First-principles data

hybrid DFT (HSE06) gives ammonium tetraborohydridoaluminate (NH4Al(BH4)4) (Fddd) an optical dielectric constant of 2.39, a refractive index (RI) of 1.55, a birefringence of 0.067, a below-bandgap Fresnel reflectance of 0.046 and an optical polarizability of 16.4 Å³ per formula unit.
hybrid DFT (HSE06) predicts that Sr2MgSbAs (Cmc21) has an optical dielectric constant of 7.94, a refractive index (RI) of 2.82, a birefringence of 0.044, a below-bandgap Fresnel reflectance of 0.227 and an optical polarizability of 26.0 Å³ per formula unit.
r2SCAN+U and HSE06 predicts that SrSnVF6 (P-31c) (remark: has imaginary modes) has an optical dielectric constant of 2.63, a refractive index (RI) of 1.62, a birefringence of 0.023, a below-bandgap Fresnel reflectance of 0.056, an optical polarizability of 12.1 Å³ per formula unit and a highest LO frequency of the IR-active modes of 465 cm-1.
hybrid DFT (HSE06) predicts that Ba3LaRhO6 (R-3c) has an optical dielectric constant of 4.41, a refractive index (RI) of 2.10, a birefringence of 0.126, a below-bandgap Fresnel reflectance of 0.126 and an optical polarizability of 23.4 Å³ per formula unit.
hybrid DFT (HSE06) predicts that HfRhBi (F-43m) has an optical dielectric constant of 16.9, a refractive index (RI) of 4.11, a birefringence of 0.000, a below-bandgap Fresnel reflectance of 0.370 and an optical polarizability of 13.0 Å³ per formula unit.
DFT (r2SCAN) gives barium copper sulfide fluoride (BaCuSF) (P4/nmm) an optical dielectric constant of 5.07, an ε_ionic of 8.37, a refractive index (RI) of 2.25, a birefringence of 0.340, a below-bandgap Fresnel reflectance of 0.148 and an optical polarizability of 10.4 Å³ per formula unit.
hybrid DFT (HSE06) gives Ba3PtSe2 (Immm) an optical dielectric constant of 5.78, a refractive index (RI) of 2.40, a birefringence of 0.024, a below-bandgap Fresnel reflectance of 0.170 and an optical polarizability of 30.5 Å³ per formula unit.
hybrid DFT (HSE06) predicts that KNa2BN2 (I4/mmm) has an optical dielectric constant of 2.96, a refractive index (RI) of 1.72, a birefringence of 0.137, a below-bandgap Fresnel reflectance of 0.070 and an optical polarizability of 8.56 Å³ per formula unit.
hybrid DFT (HSE06) gives GdNbO4 (I41/a) an optical dielectric constant of 4.21, a refractive index (RI) of 2.05, a birefringence of 0.057, a below-bandgap Fresnel reflectance of 0.119 and an optical polarizability of 9.47 Å³ per formula unit.
Measurements on TeO2 (alpha, tetragonal paratellurite, P41212) find an electronic permittivity of 5.38 (single crystal, along c, 300 K, FT-IR reflectance). Measurements on TeO2 (amorphous) find a refractive index of 2.2 (at 589 nm). Measurements on TeO2 (tellurite, Pbca) find a size of the birefringence of 0.35 (single crystal, at 671 nm). hybrid DFT (HSE06) gives tellurium(IV) oxide (TeO2) (Pnma) an optical dielectric constant of 4.96, a refractive index (RI) of 2.23, a birefringence of 0.549, a below-bandgap Fresnel reflectance of 0.145 and an optical polarizability of 5.77 Å³ per formula unit.
hybrid DFT (HSE06) predicts that Sr2Ca2SbAsO (I4mm) has an optical dielectric constant of 6.89, a refractive index (RI) of 2.62, a birefringence of 0.088, a below-bandgap Fresnel reflectance of 0.201 and an optical polarizability of 28.7 Å³ per formula unit.
r2SCAN and HSE06 gives Na2NbF6 (P42/mnm) (remark: has imaginary modes) an optical dielectric constant of 1.99, a refractive index (RI) of 1.41, a birefringence of 0.016, a below-bandgap Fresnel reflectance of 0.029, an optical polarizability of 7.58 Å³ per formula unit and a highest LO frequency of the IR-active modes of 617 cm-1.
hybrid DFT (HSE06) gives Zn5Te4S (Imm2) an optical dielectric constant of 6.99, a refractive index (RI) of 2.64, a birefringence of 0.014, a below-bandgap Fresnel reflectance of 0.204 and an optical polarizability of 41.6 Å³ per formula unit.
DFT (r2SCAN) gives LiTbP4O12 (C2/c) an optical dielectric constant of 2.61, an ε_ionic of 3.58, a refractive index (RI) of 1.62, a birefringence of 0.019, a below-bandgap Fresnel reflectance of 0.055 and an optical polarizability of 18.5 Å³ per formula unit.
hybrid DFT (HSE06) predicts that SrBe3O4 (P-62c) has an optical dielectric constant of 2.90, a refractive index (RI) of 1.70, a birefringence of 0.014, a below-bandgap Fresnel reflectance of 0.067 and an optical polarizability of 7.51 Å³ per formula unit.